DFT results

Q: What does DFT-r2SCAN give for Pd3Pt5 [P4/mmm]?
A: The modulus of rigidity is 62.6 GPa, the elastic modulus (E) is 172 GPa, the transverse contraction ratio is 0.38, the density ρ is 17.7 g/cm3, the bulk modulus is 232 GPa and the universal elastic anisotropy (A_U) is 0.58.

Q: What does r²SCAN+rVV10 give for CuAlTe2(110) on top of cubic CuI(110)?
A: The separation work is 0.721 J/m^2, the minimum distance across the interface d_min is 2.50 Å and the potential step due to the interface dipole is 0.314 eV.

Q: What does HSE06+D3 give for C3Se8 [P-1]?
A: The calculated min. direct gap is 2.158 eV.

Task: estimate the DFT-r2SCAN result for fergusonite-type EuO4Ta.
Answer: saturation magnetic polarisation J_s 0.92 T

Q: What does revPBE+D3 give for B6Si [Pm-3m] (remark: D3 may have made this false)?
A: The enthalpy of formation is 0.4 eV per atom.
In the lab, B6Si (phase not stated) shows a formation enthalpy of -122 kJ/mol.

Task: estimate the DFT-HSE06 result for a substitutional carbon impurity at the oxygen site (C_O) in In2O5P [P-1] (atomic position 2i: 0.21, 0.18, 0.71).
Answer: E(2-/-) - E_VBM 2.30 eV and E_CBM - E(2-/-) 1.04 eV

Task: estimate the r²SCAN+U result for Co4O9Ta2 [P-3c1] (remark: without LO-TO splitting).
Answer: highest Γ-point phonon frequency 798 cm-1
As measured, it has a highest zone-centre phonon of 799 cm⁻¹ (polycrystal, 295 K, Raman).

Q: What does DD-RSH-CAM give for a native nitrogen interstitial (N_i) in cation-ordered wurtzite N4WZn3 (remark: further charges may be stable)?
A: The E(-/0) - E_VBM is 3.01 eV, the E_CBM - E(-/0) is 1.20 eV, the E(3-/-) - E_VBM is 4.19 eV and the E_CBM - E(3-/-) is 0.02 eV.

Q: What does DFT-r2SCAN give for calcium-ferrite-type CaGa2O4 [Pnma] (for T = 600 K)?
A: The a-axis phonon thermal conductivity κ_ph is 3.5 W/m-K, the b-axis lattice thermal conductivity is 5.3 W/m-K and the c-axis phonon thermal conductivity k_ph is 3.4 W/m-K.

Task: estimate the PBE0 result for K4RuSb3F24 [Pmmm].
Answer: density ρ 3.22 g/cm3 and energy above the lowest-energy combination of other phases 5 meV per atom

Q: What does DFT-HSE06 give for Mg on Sc's site in BaPr2Sc2O7 [P42/mnm] (remark: 4f levels left out)?
A: The E(0/+) - E_VBM is 0.35 eV, the E_CBM - E(0/+) is 4.83 eV, the E(-/0) - E_VBM is 0.56 eV and the E_CBM - E(-/0) is 4.62 eV.

Q: What does AM05 give for BiLiSrTe3 [P21/m]?
A: The directional harmonic mean hole mass ⟨1/m_h*⟩⁻¹ is 0.662 m0.